RPBE predicts that TiNbN in P3m1, trigonal has an electronic density of states near the Fermi level (within about 0.2 eV) of 0.308 states/eV per atom and an average Fermi velocity of 2.910 10⁵ m/s.
r2SCAN meta-GGA gives LaMo₂P₂ in I4/mmm, tetragonal an atomic volume of 19.0 Å³ per atom.
GGA-PBE gives Cu in Fm-3m (at 4 GPa) an electronic density of states near the Fermi level (within about 0.2 eV) of 0.299 states/eV per atom, an average Fermi velocity of 10.99 10⁵ m/s, a free-carrier plasma energy averaged over all directions of 9.038 eV and a directionally averaged resistivity–mean free path product of 6.652 10⁻¹⁶ Ω m². When Cu (Fm-3m) at ambient pressure is measured, the plasma energy is 8.8 eV (Drude fit to optical data).
GGA-PBE gives Sr₅CaSn₃ in Imm2, orthorhombic a formation energy per atom of -0.59 eV atom⁻¹.
GGA-PBEsol predicts that YTe in P-6m2 has a lowest optical phonon frequency at Γ (imaginary shown as negative) of 161.3 cm-1, a ρ_ab (phonon-limited, 300 K) of 52.86 uOhm cm, a c-axis resistivity due to electron-phonon scattering at 300 K of 63.21 uOhm cm, a λ_ep of 0.564 and an electronic MFP λ_e (T = 300 K) of 2.695 nm.
GGA-PBE gives NiAgCu₂ in P4/mmm, tetragonal an electronic density of states near the Fermi level (within about 0.2 eV) of 0.523 states/eV per atom.
phonons alone in r2SCAN, at 300 K gives Ba2IrH4 in I4/mmm an electron λ_mfp (300 K, r2SCAN) of 17.4 nm.
r2SCAN meta-GGA gives MoAlB₄ in P3̄m1, trigonal a calculated band-gap energy of 0.00 eV.
r2SCAN+rVV10 predicts that LiCuCl₄ in P1̄, triclinic has a density ρ of 2.90 g/cc, an E_hull (compound itself excluded from the hull) of 90 meV atom⁻¹ and an E_coh of 2.89 eV atom⁻¹.
r2SCAN+rVV10 gives KAg₂NbS₄ in Pma2, orthorhombic a magnetization M of 0.00 μ_B/atom.
r2SCAN meta-GGA predicts that cubic potassium aluminate has a formation energy per atom of -2.72 eV atom⁻¹. As measured, KAlO2 (Pbca) has a formation enthalpy of -1141 kJ/mol (298 K).
r2SCAN meta-GGA gives BiNi₃S₂ in I4/mmm, tetragonal an atomic volume of 16.3 Å³ per atom.
isotropic Eliashberg theory in PBEsol predicts that Pb₃Sb₂ in R3̄m, rhombohedral has a superconducting T_c within the isotropic approximation to Eliashberg theory of 1.1 K.
r2SCAN meta-GGA gives NiPdSi in Pnma a density ρ of 8.59 g/cc, an E_hull (compound itself excluded from the hull) of 22 meV atom⁻¹, an E_coh of 5.10 eV atom⁻¹ and a density of states at the Fermi level of 0.19 per eV per atom.
r2SCAN+rVV10 predicts that SrSi₂O₅ in Pmn2₁, orthorhombic has a density ρ of 3.40 g/cc and an E_coh of 6.42 eV atom⁻¹.
GGA-PBEsol gives Al₂AsSb in P4̄m2, tetragonal (remark: doubtful) a mean clamped-ion dielectric constant of 11.30.